Computed values

Task: estimate the r²SCAN+U result for NpBa2I8 (space group C2/m).
Answer: volume 51.6 Å³/atom

Task: estimate the r2SCAN result for VLaO4 (space group I41/a).
Answer: volume 13.5 Å³/atom
In experiments on VLaO4 (P21/c), the volume is 13.90 Å³/atom (293 K, diffraction).

Q: What does HSE06 give for ZnMg2As2 (space group P3m1)?
A: The volume is 20.1 Å³/atom.

Task: estimate the PET-OMat-S (machine-learned potential) result for Na2ZnSnTe4 (space group I-4).
Answer: volume 37.3 Å³/atom

Q: What does r2SCAN give for InSc6Si2 (space group Immm)?
A: The volume is 21.3 Å³/atom.

Task: estimate the SevenNet-l3i5 (machine-learned potential) result for NbMo2C2 (space group R-3m).
Answer: volume 12.2 Å³/atom

Q: What does rVV10 give for Al4Te3SeAt4 (space group P1) (at 0.5 GPa)?
A: The volume is 35.6 Å³/atom.

Task: estimate the r2SCAN result for MoBiCsSe5 (space group P1).
Answer: volume 32.4 Å³/atom

Task: estimate the r²SCAN+rVV10 result for Ba4GeBi4 (space group P42/nmc).
Answer: volume 41.3 Å³/atom

Q: What does LDA give for 1T-HfSe2 (space group P-3m1)?
A: The volume is 23.0 Å³/atom.

Task: estimate the r2SCAN result for Cu3Au2 (space group I4/mmm) (at 12 GPa).
Answer: volume 13.0 Å³/atom

Q: What does PBEsol give for hcp Au (space group P63/mmc)?
A: The volume is 17.0 Å³/atom.
When it is measured, the volume is 17.77 Å³/atom (diffraction).

Q: What does AM05 give for Sn3SeTe2 (space group P-3m1)?
A: The volume is 30.2 Å³/atom.

Q: What does r2SCAN give for L12 SnPd3 ((111) plane strained biaxially by +1.5%)?
A: The volume is 16.4 Å³/atom.
When unstrained SnPd3 (Pm-3m) is measured, the volume is 15.71 Å³/atom (diffraction).

Task: estimate the r2SCAN result for IrPd2Te4 (space group C2/m).
Answer: volume 23.0 Å³/atom

Q: What does rSCAN give for zinc blende CoN (at 3 GPa)?
A: The volume is 9.3 Å³/atom.

Task: estimate the r2SCAN result for Ga41V8 (space group R-3).
Answer: volume 16.7 Å³/atom
When Ga41V8 (R-3) is measured, the volume is 17.03 Å³/atom (diffraction).

Task: estimate the r²SCAN+rVV10 result for a random alloy of Sb1.75Y0.25S3 (space group Pnma).
Answer: volume 24.3 Å³/atom

Q: What does HSE06 give for Ti3Ir (space group Fm-3m) (remark: doubtful: the cells may be in different spin or electronic states, so their differences needn't come from the stated change)?
A: The volume is 15.2 Å³/atom.
Measurements on Ti3Ir (Pm-3n) find a volume of 15.64 Å³/atom (diffraction).

Q: What does OFR2 give for Ca2AgSn (space group P4/mmm)?
A: The volume is 25.7 Å³/atom.

Task: estimate the MACE-MPA-0 (machine-learned potential) result for PbBaF6 (space group R-3m).
Answer: volume 17.0 Å³/atom
As measured, it has a volume of 15.08 Å³/atom (diffraction).

Q: What does r²SCAN+U give for Ni3TiSn2P6O24 (space group R3)?
A: The volume is 12.1 Å³/atom.

Task: estimate the PET-OMat-S (machine-learned potential) result for V5In4 (space group I4/mmm).
Answer: volume 17.3 Å³/atom

Task: estimate the PBEsol result for A15 W ((110) plane strained biaxially by +1.2%).
Answer: volume 16.1 Å³/atom
In experiments on unstrained W (Pm-3n), the volume is 16.42 Å³/atom (diffraction).

Task: estimate the r²SCAN+rVV10 result for GaV (space group Cmcm).
Answer: volume 13.8 Å³/atom

Q: What does r2SCAN give for FeSeS (space group P21/c)?
A: The volume is 14.9 Å³/atom.

Task: estimate the r2SCAN result for Sc2MgHf (space group R-3m).
Answer: volume 23.7 Å³/atom

Q: What does PET-OMat-S (machine-learned potential) give for Ga5RhZr3 (space group P-62m)?
A: The volume is 17.6 Å³/atom.

Task: estimate the r2SCAN result for AlCu4Sc5 (space group P4/mmm) (uniaxial strain ε = +4.5% along [100]).
Answer: volume 17.7 Å³/atom

Q: What does rVV10 give for ReHf2S3Te3 (space group P3m1)?
A: The volume is 25.5 Å³/atom.

Q: What does r2SCAN give for Ba4La2Cu5TiO14 (space group P4/mmm)?
A: The volume is 14.1 Å³/atom.

Task: estimate the r2SCAN result for MoCr2MnAl2 (space group P4mm).
Answer: volume 14.0 Å³/atom